1. half-Heusler titanium nickel stannide: LAK ΔHf -0.4 eV per atom
2. BaSi2O5 (Pnma), holes: HSE06 + spin-orbit coupling 600 K Seebeck coefficient when doped to 1e+18 carriers per cubic centimeter 818 μV K⁻¹, 600 K Seebeck coefficient when doped to 1e+19 carriers per cubic centimeter 620 μV K⁻¹, 600 K Seebeck coefficient when doped to 1e+20 carriers per cubic centimeter 422 μV K⁻¹, 600 K Seebeck coefficient when doped to 1e+21 carriers per cubic centimeter 224 μV K⁻¹
3. BaCu(SeO3)2 (C2/c, no. 15), at 300 K: r2SCAN κph ∥ a 1.1 W/(m K), κph ∥ b 2.0 W/(m K), lattice part of the thermal conductivity along c 1.6 W/(m K)
4. SrCr3Si (P21/m, no. 11): r2SCAN ΔHf -0.1 eV per atom
5. K2Zr(BO3)2 (R-3m, no. 166), zirconium self-interstitial (Zr_{i}): r²SCAN with HSE06 band edges (remark: further charges may be stable) zero-phonon transition energy for electron capture by the q = +3 defect 2.72 eV, relaxation energy E_rel (electron capture, initial charge +3) 1.02 eV, mean phonon energy ħω for electron capture at q = +3 60 meV, classical CC-diagram barrier to nonradiative electron trapping by a defect of charge +3 0.71 eV, PL peak position for radiative electron capture by the +3 charge state 1.70 eV, PL band width W(300 K) for electron capture by the +3 state 0.64 eV
6. ScTi2Mn (P4/nmm, no. 129): r2SCAN (remark: the magnetic order is undecided) site magnetic moment (max.) 0.64 μ_B, net magnetization 0.37 T, abs(P(EF)) 56 %
7. Be2Ge2AsP3 (C2, no. 5), arsenic vacancy defect (Vac_{As}): r²SCAN with HSE06 band edges charge-state transition level (+/0) referenced to the VBM 0.40 eV, charge-state transition level (+/0) under the CBM 1.08 eV, charge-state transition level (0/-) referenced to the VBM 0.91 eV, charge-state transition level (0/-) under the CBM 0.57 eV
8. LaPd2ZnAl (P4/nmm, no. 129): r2SCAN ħω_p (intraband, unscreened) 4.64 eV, lowest of the three principal unscreened plasma energies 3.57 eV, lowest plasmon frequency 11.71 eV, negative of the ratio of the real to the imaginary part of the permittivity at 633 nm 0.45, solar absorptance αs (opaque) 33 %, T_vis of a 10 nm film 34 %
9. ZrMo2 Laves phase: r²SCAN-L ΔHf -0.1 eV per atom [expt.: formation enthalpy -17.4 kJ/mol (powder, high-temperature direct synthesis calorimetry)]
10. ZrPO4 (Cm): r2SCAN (remark: without LO-TO splitting) top zone-centre optical mode 1138 cm-1
11. lanthanum sesquiselenide (La2Se3) (P-3m1, no. 164): r²SCAN + spin-orbit coupling spin-splitting energy ΔE (VB) 0.00 meV, coefficient α of the SOC-induced valence-band spin splitting 0.00 eV Å, conduction-electron spin splitting 0.00 meV, conduction-band spin-splitting coefficient α 0.00 eV Å
12. Fe6CN2 (P-31m, no. 162): SevenNet-0 (machine-learned potential) stiffness matrix element C44 84.39 GPa, Poisson's ratio (Voigt–Reuss–Hill average) 0.370, longitudinal acoustic velocity (polycrystalline average) 6.458 km/s, transverse wave speed cT in a polycrystalline solid 2.936 km/s, θD from elastic constants 467.4 K
13. Hf4Cu2O (Fd-3m): r2SCAN mean atomic volume 16 Å³/atom
14. Sc2BiTe (Pbcm, no. 57), (011) surface plane: r²SCAN+rVV10 surface energy γ 1.0 J/m2
15. Pb2SnGeAs4 (I-4, no. 82): PET-MAD-S 1.6 (machine-learned potential) wavenumber of the lowest-lying optical phonon at the Brillouin zone centre (negative if imaginary) 22.63 cm-1
16. R-3c InF3(01-12) on Imma Zn2SnO4(011) [spinel (111)]: r²SCAN+rVV10 with HSE06 band edges valence band offset Ev(InF3) − Ev(Zn2SnO4) -2.01 eV, conduction band offset Ec(InF3) − Ec(Zn2SnO4) 1.61 eV